{"compound": "orthorhombic TaNi2Li3O6", "space_group": "Fddd", "method": "r²SCAN+U", "maximum local magnetic moment [μB]": 1.67, "saturation magnetic polarisation J_s [T]": 0.00, "energy of the lowest non-ferromagnetic order relative to the ferromagnetic state [meV per magnetic atom]": -44}
{"compound": "triclinic manganese(III) arsenate (MnAsO4)", "space_group": "P-1", "method": "r²SCAN+U", "maximum local magnetic moment [μB]": 3.28, "saturation magnetic polarisation J_s [T]": 0.00, "energy of the lowest non-ferromagnetic order relative to the ferromagnetic state [meV per magnetic atom]": -1.6}
{"compound": "tetragonal ZnTi", "space_group": "P4/mmm", "method": "r2SCAN", "maximum local magnetic moment [μB]": 0.76, "saturation magnetic polarisation J_s [T]": 0.00, "absolute DOS spin polarization at E_F [%]": 0.0, "energy of the lowest non-ferromagnetic order relative to the ferromagnetic state [meV per magnetic atom]": -5.7}
{"compound": "monoclinic MoKBr4", "space_group": "P2/c", "method": "r²SCAN+rVV10", "maximum local magnetic moment [μB]": 2.15, "saturation magnetic polarisation J_s [T]": 0.00, "energy of the lowest non-ferromagnetic order relative to the ferromagnetic state [meV per magnetic atom]": -2}
{"compound": "rhombohedral Be2FeZr", "space_group": "R-3m", "method": "r2SCAN", "maximum local magnetic moment [μB]": 2.50, "saturation magnetic polarisation J_s [T]": 0.37, "absolute DOS spin polarization at E_F [%]": 5}
{"compound": "tetragonal Al2CoMn", "space_group": "P4/mmm", "method": "r2SCAN", "maximum local magnetic moment [μB]": 2.90, "saturation magnetic polarisation J_s [T]": 0.60, "absolute DOS spin polarization at E_F [%]": 10, "energy of the lowest non-ferromagnetic order relative to the ferromagnetic state [meV per magnetic atom]": 58}
{"compound": "hexagonal Mn6SmGe6", "space_group": "P6/mmm", "method": "r2SCAN", "remark": "4f moments left out", "maximum local magnetic moment [μB]": 2.48, "saturation magnetic polarisation J_s [T]": 0.00, "absolute DOS spin polarization at E_F [%]": 0.0, "energy of the lowest non-ferromagnetic order relative to the ferromagnetic state [meV per magnetic atom]": -16}
{"compound": "rhombohedral OsRbF6", "space_group": "R-3", "method": "r2SCAN", "maximum local magnetic moment [μB]": 1.42, "saturation magnetic polarisation J_s [T]": 0.00, "energy of the lowest non-ferromagnetic order relative to the ferromagnetic state [meV per magnetic atom]": -1}
{"compound": "orthorhombic FeCuCl4", "space_group": "Cmcm", "method": "r²SCAN+U+rVV10", "maximum local magnetic moment [μB]": 3.72, "saturation magnetic polarisation J_s [T]": 0.00, "energy of the lowest non-ferromagnetic order relative to the ferromagnetic state [meV per magnetic atom]": -7.2}
{"compound": "tetragonal RhCo4Fe3B2", "space_group": "P4/mbm", "method": "PBE", "maximum local magnetic moment [μB]": 2.87, "saturation magnetic polarisation J_s [T]": 1.49, "absolute DOS spin polarization at E_F [%]": 2, "energy of the lowest non-ferromagnetic order relative to the ferromagnetic state [meV per magnetic atom]": 116}
{"compound": "GaV2O4", "space_group": "I41md", "method": "r²SCAN+U", "maximum local magnetic moment [μB]": 1.82, "saturation magnetic polarisation J_s [T]": 0.00}
{"compound": "K2ZnPtF6", "space_group": "Fm-3m", "method": "r2SCAN", "maximum local magnetic moment [μB]": 1.31, "saturation magnetic polarisation J_s [T]": 0.00, "energy of the lowest non-ferromagnetic order relative to the ferromagnetic state [meV per magnetic atom]": -31}
{"compound": "RbAgHgF6", "space_group": "F-43m", "method": "r2SCAN", "remark": "the magnetic order is undecided", "maximum local magnetic moment [μB]": 0.18, "saturation magnetic polarisation J_s [T]": 0.02, "absolute DOS spin polarization at E_F [%]": 20, "energy of the lowest non-ferromagnetic order relative to the ferromagnetic state [meV per magnetic atom]": 10}
{"compound": "Sr2CoO3", "space_group": "P42/mcm", "method": "r2SCAN", "remark": "the magnetic order is undecided", "maximum local magnetic moment [μB]": 0.86, "saturation magnetic polarisation J_s [T]": 0.00, "energy of the lowest non-ferromagnetic order relative to the ferromagnetic state [meV per magnetic atom]": -1}
{"compound": "NaFeO2", "space_group": "P63/mmc", "experimental value": "NaFeO2 (R-3m): saturation moment per atom 1.25 μB (in a saturating field, pulsed-field magnetization to 25 T); NaFeO2 (β, Pna21): ordered moment 4.2 μB (for Fe, 290 K)", "method": "r²SCAN+rVV10", "maximum local magnetic moment [μB]": 3.90, "saturation magnetic polarisation J_s [T]": 0.00, "energy of the lowest non-ferromagnetic order relative to the ferromagnetic state [meV per magnetic atom]": -15}
{"compound": "orthorhombic Mn2Bi2Sr3O9", "space_group": "Fmm2", "method": "r2SCAN", "remark": "the magnetic order is undecided", "maximum local magnetic moment [μB]": 3.08, "saturation magnetic polarisation J_s [T]": 0.38, "absolute DOS spin polarization at E_F [%]": 37, "energy of the lowest non-ferromagnetic order relative to the ferromagnetic state [meV per magnetic atom]": 0.0}
{"compound": "orthorhombic FeYCaTe4", "space_group": "Pmm2", "method": "r2SCAN", "maximum local magnetic moment [μB]": 3.47, "saturation magnetic polarisation J_s [T]": 0.00, "absolute DOS spin polarization at E_F [%]": 0.0, "energy of the lowest non-ferromagnetic order relative to the ferromagnetic state [meV per magnetic atom]": -317}
{"compound": "tetragonal copper iron sulfide (CuFeS2)", "space_group": "P-42m", "experimental value": "CuFeS2 (chalcopyrite, I-42d): ordered moment 3.9 μB (for Fe)", "method": "r2SCAN", "maximum local magnetic moment [μB]": 3.34, "saturation magnetic polarisation J_s [T]": 0.00, "energy of the lowest non-ferromagnetic order relative to the ferromagnetic state [meV per magnetic atom]": -437.7}
{"compound": "orthorhombic RuMnBaH6", "space_group": "Fdd2", "method": "r2SCAN", "maximum local magnetic moment [μB]": 3.60, "saturation magnetic polarisation J_s [T]": 0.00, "energy of the lowest non-ferromagnetic order relative to the ferromagnetic state [meV per magnetic atom]": -27}
{"compound": "B2 iron rhodium", "experimental value": "ordered moment 3.1 μB (ordered, for Fe, ferromagnetic phase, approximate), saturation moment per atom 1.85 μB (CsCl-type, polycrystal, 52.0 at.% Rh; high-temperature ferromagnetic phase, extrapolated to 0 K, magnetization)", "method": "r2SCAN", "maximum local magnetic moment [μB]": 3.43, "saturation magnetic polarisation J_s [T]": 1.92, "absolute DOS spin polarization at E_F [%]": 82, "energy of the lowest non-ferromagnetic order relative to the ferromagnetic state [meV per magnetic atom]": 56}
{"compound": "ThCoSi", "space_group": "I41md", "method": "r²SCAN+rVV10", "maximum local magnetic moment [μB]": 0.75, "saturation magnetic polarisation J_s [T]": 0.15, "absolute DOS spin polarization at E_F [%]": 2, "energy of the lowest non-ferromagnetic order relative to the ferromagnetic state [meV per magnetic atom]": 9}
{"compound": "MnCoPt2", "space_group": "P4/mmm", "method": "r²SCAN+rVV10", "maximum local magnetic moment [μB]": 3.91, "saturation magnetic polarisation J_s [T]": 0.00, "absolute DOS spin polarization at E_F [%]": 0.0, "energy of the lowest non-ferromagnetic order relative to the ferromagnetic state [meV per magnetic atom]": -98}
{"compound": "Er2Al3C4", "space_group": "P63/mmc", "method": "r2SCAN", "remark": "4f moments left out; the magnetic order is undecided", "maximum local magnetic moment [μB]": 0.36, "saturation magnetic polarisation J_s [T]": 0.00, "absolute DOS spin polarization at E_F [%]": 0.0, "energy of the lowest non-ferromagnetic order relative to the ferromagnetic state [meV per magnetic atom]": -1}
{"compound": "tetragonal Eu2RbF5", "space_group": "I4/mcm", "method": "PBE", "maximum local magnetic moment [μB]": 6.68, "saturation magnetic polarisation J_s [T]": 1.05, "absolute DOS spin polarization at E_F [%]": 96, "energy of the lowest non-ferromagnetic order relative to the ferromagnetic state [meV per magnetic atom]": 0.0}